{"formula": "Ba4Si3O10", "sg": "I4/mmm", "xc": "MACE-MPA-0 (machine-learned potential)", "remark": "without LO-TO splitting", "top zone-centre optical mode [1/cm]": 663}
{"formula": "BiCrO3", "sg": "C2/c", "xc": "r2SCAN+U", "remark": "without LO-TO splitting", "top zone-centre optical mode [1/cm]": 692}
{"formula": "CaAgZnSi2", "sg": "I-4m2", "case": "+3% biaxial strain in the (001) plane, other dimensions held", "xc": "r2SCAN meta-GGA", "remark": "without LO-TO splitting", "top zone-centre optical mode [1/cm]": 434}
{"formula": "CoSnS", "sg": "Pmn21", "xc": "r2SCAN meta-GGA", "remark": "has imaginary modes; without LO-TO splitting", "top zone-centre optical mode [1/cm]": 368}
{"formula": "rock-salt BaSe", "experiment": "highest zone-centre phonon 100 cm⁻¹ (infrared reflection TO mode)", "xc": "r2SCAN+rVV10", "remark": "without LO-TO splitting", "top zone-centre optical mode [1/cm]": 111}
{"formula": "LaIrRh", "sg": "Imma", "xc": "r2SCAN meta-GGA", "remark": "without LO-TO splitting", "top zone-centre optical mode [1/cm]": 215}
{"formula": "K2MgMo2O8·2H2O", "sg": "P-1", "xc": "r2SCAN meta-GGA", "remark": "without LO-TO splitting", "top zone-centre optical mode [1/cm]": 3425}
{"formula": "B3P2Sb", "sg": "Imm2", "case": "at 4 GPa", "xc": "r2SCAN meta-GGA", "remark": "without LO-TO splitting", "top zone-centre optical mode [1/cm]": 817}
{"formula": "Hf2ZrRh", "sg": "P4/mmm", "case": "+0.8% uniaxial strain along [110]", "xc": "HSE06 hybrid DFT", "remark": "without LO-TO splitting", "top zone-centre optical mode [1/cm]": 184}
{"formula": "SrAuSi", "sg": "P-6m2", "xc": "DFT-LDA", "remark": "without LO-TO splitting", "top zone-centre optical mode [1/cm]": 303}
{"formula": "CuMo8", "sg": "I4/mmm", "xc": "EAM (force field)", "remark": "without LO-TO splitting", "top zone-centre optical mode [1/cm]": 253}
{"formula": "SnPb5S6", "sg": "P-31m", "xc": "GGA-PBEsol", "remark": "without LO-TO splitting", "top zone-centre optical mode [1/cm]": 238}
{"formula": "Ba2LaCu2NbO8", "sg": "I4/mcm", "xc": "r2SCAN meta-GGA", "remark": "has imaginary modes; without LO-TO splitting", "top zone-centre optical mode [1/cm]": 856}
{"formula": "ordered GeTe0.5Se0.5", "sg": "R3m", "xc": "r2SCAN+rVV10", "remark": "without LO-TO splitting", "top zone-centre optical mode [1/cm]": 219}
{"formula": "ordered Cd0.25Zn0.75S", "sg": "Amm2", "case": "+1.6% biaxial strain in the (001) plane", "xc": "r2SCAN meta-GGA", "remark": "without LO-TO splitting", "top zone-centre optical mode [1/cm]": 328}
{"formula": "Mg2MnTaN4", "sg": "P2/m", "xc": "r2SCAN meta-GGA", "remark": "has imaginary modes; without LO-TO splitting", "top zone-centre optical mode [1/cm]": 717}
{"formula": "FeNiAg2", "sg": "P4mm", "xc": "GGA-PBEsol", "remark": "without LO-TO splitting", "top zone-centre optical mode [1/cm]": 232}
{"formula": "SrNiSi", "sg": "P4/nmm", "case": "+1% biaxial strain in the (001) plane", "xc": "HISS", "remark": "without LO-TO splitting", "top zone-centre optical mode [1/cm]": 352}
{"formula": "Cu3(SeO3)2Cl2", "sg": "C2/m", "xc": "r2SCAN+rVV10", "remark": "without LO-TO splitting", "top zone-centre optical mode [1/cm]": 844}
{"formula": "AgBi2S3F", "sg": "P21/m", "xc": "r2SCAN meta-GGA", "remark": "has imaginary modes; without LO-TO splitting", "top zone-centre optical mode [1/cm]": 305}
{"formula": "W5Ru3", "sg": "Cmmm", "xc": "HSE06 hybrid DFT", "remark": "without LO-TO splitting", "top zone-centre optical mode [1/cm]": 249}
{"formula": "La2ZnSi", "sg": "P4/mmm", "xc": "GGA-PBEsol", "remark": "without LO-TO splitting", "top zone-centre optical mode [1/cm]": 211}
{"formula": "tetragonal CHN", "sg": "I4mm", "case": "at 1.5 GPa", "xc": "vdW-DF-cx", "remark": "without LO-TO splitting", "top zone-centre optical mode [1/cm]": 2847}
{"formula": "RbRhS2", "sg": "R-3m", "xc": "GGA-PBEsol", "remark": "without LO-TO splitting", "top zone-centre optical mode [1/cm]": 323}
{"formula": "scheelite-type BaMoO4", "case": "+1.5% biaxial strain in the (001) plane, other dimensions held", "experiment": "unstrained BaMoO4 (I41/a): highest zone-centre phonon 892 cm⁻¹ (spontaneous Raman)", "xc": "GGA-PBEsol", "remark": "without LO-TO splitting", "top zone-centre optical mode [1/cm]": 885}
{"formula": "HfZr2GeO8", "sg": "C2/m", "xc": "GGA-PBEsol", "remark": "without LO-TO splitting", "top zone-centre optical mode [1/cm]": 786}
{"formula": "Sr2GaVO6", "sg": "Fm-3m", "xc": "r2SCAN meta-GGA", "remark": "without LO-TO splitting", "top zone-centre optical mode [1/cm]": 818}
{"formula": "TiPtCu4", "sg": "F-43m", "case": "+3% shear strain between [110] and [001]", "xc": "PET-OMat-S (machine-learned potential)", "remark": "without LO-TO splitting", "top zone-centre optical mode [1/cm]": 377}
{"formula": "In3Al2B2N7", "sg": "I4mm", "xc": "PET-MAD-S 1.6 (machine-learned potential)", "remark": "without LO-TO splitting", "top zone-centre optical mode [1/cm]": 1752}
{"formula": "KGa(SeO4)2", "sg": "C2/m", "xc": "r2SCAN meta-GGA", "remark": "without LO-TO splitting", "top zone-centre optical mode [1/cm]": 974}
{"formula": "Sn3GeS2Se6", "sg": "P3m1", "case": "+1.6% biaxial strain in the (0001) plane", "xc": "r2SCAN+D3(BJ)", "remark": "without LO-TO splitting", "top zone-centre optical mode [1/cm]": 321}
{"formula": "rock-salt LiF", "case": "+1.6% biaxial strain in the (110) plane", "experiment": "unstrained LiF (Fm-3m): highest zone-centre phonon 305.2 cm⁻¹", "xc": "GGA-PBEsol", "remark": "without LO-TO splitting", "top zone-centre optical mode [1/cm]": 305}